NaAsTe2 in R3m
functional: DFT (LDA)
calculated smallest valence-to-conduction band gap at the same k-point: 1.161 eV

ordered Mg0.25Cd0.75Se in R3m, no. 160, using the MgCd3S4 cell parameters
functional: DD-RSH-CAM
calculated smallest valence-to-conduction band gap at the same k-point: 2.662 eV

AlIn6P7 in R3m, no. 160
functional: GW (G0W0 from r2SCAN)
calculated smallest valence-to-conduction band gap at the same k-point: 1.577 eV

CS2 in Pnma, no. 62, under 1 GPa pressure
functional: r2SCAN+D3(BJ)-ATM
calculated smallest valence-to-conduction band gap at the same k-point: 3.039 eV

BaSr3Mg2As4 in Cm, +0.75% uniaxial strain along [001]
functional: PBEsol+D3(BJ)
calculated smallest valence-to-conduction band gap at the same k-point: 0.881 eV

NaLi2BrI2 in I4/mmm
functional: hybrid DFT (HSE06)
calculated smallest valence-to-conduction band gap at the same k-point: 5.093 eV

Cl4Cs2RbTl in I4/mmm, no. 139, +1% uniaxial strain parallel to [001]
functional: hybrid DFT (HSE06)
calculated smallest valence-to-conduction band gap at the same k-point: 4.984 eV
ΔE vs. the undeformed cell: 0.355 meV/atom
uniaxial normal stress (compression negative): 0.278 GPa

Cu2GeHgSeTe3 in Cm, no. 8, ε_biax = -2.4% in the (001) plane
functional: hybrid DFT (HSE06)
remark: doubtful
calculated smallest valence-to-conduction band gap at the same k-point: 0.420 eV

O1-NiO2, P-3m1 symmetry prior to optimization
functional: GAM
calculated smallest valence-to-conduction band gap at the same k-point: 0.871 eV

Cd2S3Se3Zn4 in P3m1, no. 156, ε_biax = +0.5% in the (10-10) plane
functional: hybrid DFT (HSE06)
calculated smallest valence-to-conduction band gap at the same k-point: 1.671 eV
ΔE vs. the undeformed cell: 0.392 meV/atom
average in-plane normal stress (+ tensile, − compressive): 0.536 GPa

C16H10ZnN4S4 in C2, no. 5
functional: DD-r2SCANH
calculated smallest valence-to-conduction band gap at the same k-point: 4.866 eV

Ba4Sb2S in I4/mmm
functional: MN12-SX
calculated smallest valence-to-conduction band gap at the same k-point: 1.184 eV

monoclinic benzene (C6H6), under 0.5 GPa pressure
functional: DD-r2SCANH
calculated smallest valence-to-conduction band gap at the same k-point: 7.022 eV

Ge2Bi2Se5, sheet, -0.5% biaxial strain in its plane
functional: sX-LDA
calculated smallest valence-to-conduction band gap at the same k-point: 1.023 eV

CsN2Sb in Fd-3m, no. 227, under 4 GPa pressure
functional: WC
calculated smallest valence-to-conduction band gap at the same k-point: 0.596 eV

ordered Hf0.25Zr0.25Ti0.5O2 in Cm, no. 8
functional: BLYP
calculated smallest valence-to-conduction band gap at the same k-point: 2.998 eV

O7SSn4 in R3, no. 146, +1.5% [0001]/[1-100] shear strain
functional: DFT (PBEsol)
remark: doubtful: the gap is so narrow that the bands may be crossed or inverted
calculated smallest valence-to-conduction band gap at the same k-point: 0.364 eV

β-OPb, -0.8% uniaxial strain parallel to [001]
functional: HSE06+D3
calculated smallest valence-to-conduction band gap at the same k-point: 3.470 eV
ΔE vs. the undeformed cell: 0.379 meV/atom
uniaxial normal stress (compression negative): -0.672 GPa
experiment: unstrained OPb (P4/nmm): smallest direct gap = 2.84 eV (300 K, optical absorption)

ordered RuAsTe0.5Se0.5 in P-1, no. 2
functional: r2SCAN0
calculated smallest valence-to-conduction band gap at the same k-point: 2.640 eV

O4SeZn in I41/a, no. 88, using the ZnMoO4 cell parameters
functional: DD-RSH-CAM
calculated smallest valence-to-conduction band gap at the same k-point: 5.407 eV

GeO7Sc2Sn in Cm, no. 8
functional: hybrid DFT (HSE06)
calculated smallest valence-to-conduction band gap at the same k-point: 5.503 eV

Ag6SbPS6 in R3
functional: PBE0@PBE
calculated smallest valence-to-conduction band gap at the same k-point: 3.176 eV

C2H12B2N2 in P21/c, no. 14
functional: hybrid DFT (HSE06)
calculated smallest valence-to-conduction band gap at the same k-point: 7.763 eV
hole effective mass (harmonic mean over directions): 1.916 m_e

Ba3In4O9 in R-3, no. 148
functional: hybrid DFT (HSE06)
calculated smallest valence-to-conduction band gap at the same k-point: 3.082 eV

ordered GaP0.2As0.8 in I-4m2, no. 119, using the In5PAs4 cell parameters
functional: r2SCANh
remark: doubtful: the k-mesh, or the interpolation on it, may be too coarse
calculated smallest valence-to-conduction band gap at the same k-point: 0.221 eV
experiment: unstrained GaP0.2As0.8 (alloy, F-43m): band gap = 1.62 eV (300 K)

ClCsF6 in R-3, no. 148, ε_biax = -0.8% in the (0001) plane
functional: DD-RSH-CAM+SOC
calculated smallest valence-to-conduction band gap at the same k-point: 6.994 eV

BiNa2Te4Y in P2/m, no. 10, ε_biax = +2% in the (100) plane
functional: evGW@r2SCAN
calculated smallest valence-to-conduction band gap at the same k-point: 2.324 eV

Pb2SSc2Te4 in R3m, no. 160
functional: TASK
remark: doubtful: the gap is so narrow that the bands may be crossed or inverted
calculated smallest valence-to-conduction band gap at the same k-point: 0.499 eV

BeFeSi in I4mm, no. 107, using the BeOsSi cell parameters
functional: hybrid DFT (HSE06)
calculated smallest valence-to-conduction band gap at the same k-point: 1.836 eV

GeHfPd in F-43m, no. 216
functional: GW (G0W0 from PBE)
calculated smallest valence-to-conduction band gap at the same k-point: 2.072 eV

O2Si in P1, no. 1
functional: optB88-vdW
calculated smallest valence-to-conduction band gap at the same k-point: 6.242 eV
experiment: O2Si (P42/mnm): optical gap = 8.75 eV (single crystal, 290 K, optical absorption threshold)

rhombohedral F3Ga, (10-10) facet, film thickness 5.8 Å
functional: HISS
calculated smallest valence-to-conduction band gap at the same k-point: 7.851 eV
experiment: bulk F3Ga (R-3c): band gap = 9.8 eV